First-principles data

Compound  Space group  experiment  Theory  Remark  Result
hexagonal VSi2  -  longitudinal speed of sound = 8.76 km/s (by ultrasonic measurement), transverse speed of sound = 5.54 km/s (by ultrasonic measurement), Debye temperature = 660 K (calorimetric, low-temperature specific heat)  OFR2  -  longitudinal sound speed cl 9.11 km s⁻¹; shear wave velocity 5.74 km s⁻¹; Debye temperature θD 811 K
CaBi2  Cmcm  Debye temperature = 157 K (orthorhombic ZrSi2 type, single crystal, calorimetric, low-temperature specific heat in 500 Oe)  SCAN  -  longitudinal sound speed cl 2.91 km s⁻¹; shear wave velocity 1.58 km s⁻¹; Debye temperature θD 167 K
non-crystalline Si0.66B0.27Ca0.07OxNy (N/(N+O) = 0.19)  -  -  r2SCAN+rVV10  a learned potential made the glass  speed of sound (longitudinal) 6.70 km s⁻¹; shear wave velocity 3.83 km s⁻¹
body-centered cubic Nb  -  longitudinal speed of sound = 4.92 km/s (polycrystal, 293 K), transverse speed of sound = 2092 m/s (293 K), Debye temperature = 277 K (from elastic constants, T to 0 K)  MS2  -  longitudinal sound speed cl 4.96 km s⁻¹; shear wave velocity 1.70 km s⁻¹; Debye temperature θD 210 K
non-crystalline B0.54Al0.28Mg0.13Si0.05OxNy (N/(N+O) = 0.25)  -  -  r2SCAN+rVV10  a learned potential made the glass  speed of sound (longitudinal) 6.73 km s⁻¹; shear wave velocity 3.65 km s⁻¹
non-crystalline Si0.54Mg0.4B0.06OxNy (N/(N+O) = 0.35)  -  -  r2SCAN+rVV10  a learned potential made the glass  speed of sound (longitudinal) 7.72 km s⁻¹; shear wave velocity 4.32 km s⁻¹
ZrSiS  P4/nmm  -  SCAN  -  longitudinal sound speed cl 7.34 km s⁻¹; shear wave velocity 4.42 km s⁻¹; Debye temperature θD 563 K